Calculated properties

r2SCAN+D4 predicts that IrAsTe in Pmn2₁, #31 has an enthalpy of formation of -0.50 eV/atom. r2SCAN gives AgNO3 in R-3c a cell volume per atom of 13.1 Å³ per atom. Experiment gives AgNO3 (Pbca) a volume of 12.97 Å³/atom (diffraction). mBJ gives wurtzite ZnSe in P63mc (at 1 GPa) a directionally averaged hole effective mass (harmonic mean) of 0.445 m_e. When ZnSe (zincblende, F-43m) at ambient pressure is measured, the hole mass is 0.6 m_e (300 K). r2SCAN predicts that LiFeScS₃ in P6₃22, #182 has a density ρ of 3.32 g/cc, an energy above the convex hull of competing phases of 64 meV per atom and an atomization energy per atom of 4.66 eV/atom.